We ran DFT-r2SCAN on Nd3Tl5 (Cmcm) and found that its bulk modulus is 58 GPa.
When SrMgCo(PO4)2 (P-1, No. 2) is calculated with r2SCAN+U, the bulk modulus is 81 GPa.
When V2Pd3 (I4/mmm) is calculated with MEAM (force field), the bulk modulus is 215 GPa.
When Nd3Pt2 (R-3, No. 148) is calculated with DFT-r2SCAN, the bulk modulus is 72 GPa.
When FeNi8 (I4/mmm, No. 139) is calculated with DFT-r2SCAN, the bulk modulus is 219 GPa.
We ran optB86b-vdW on rock-salt stannous telluride (Fm-3m, No. 225) and found that its bulk modulus is 44 GPa. Experimentally, it has a bulk modulus of 43.5 GPa (cubic, 300 K).
When Zr2Pt9Au (P4/mmm, No. 123) is calculated with DFT-r2SCAN, the bulk modulus is 233 GPa.
When La2Pd6Sb3 (P-62m) is calculated with DFT-r2SCAN, the bulk modulus is 98 GPa.
We ran DFT-r2SCAN on defect chalcopyrite ZnGa2Te4 (I-4) and found that its bulk modulus is 35 GPa. When ZnGa2Te4 (alloy, I-42m) is measured, the bulk modulus is 39.8 GPa (295 K, diamond-anvil X-ray diffraction to 12.1 GPa).
When SrCa2O3 (P-3m1) is calculated with DFT-PBEsol, the bulk modulus is 107 GPa.
We ran DFT-r2SCAN on La6Zn5Al (Cmmm, No. 65) and found that its bulk modulus is 48 GPa.
We ran DFT-r2SCAN on MnPd12Cu3 (P4/mmm, No. 123) and found that its bulk modulus is 175 GPa.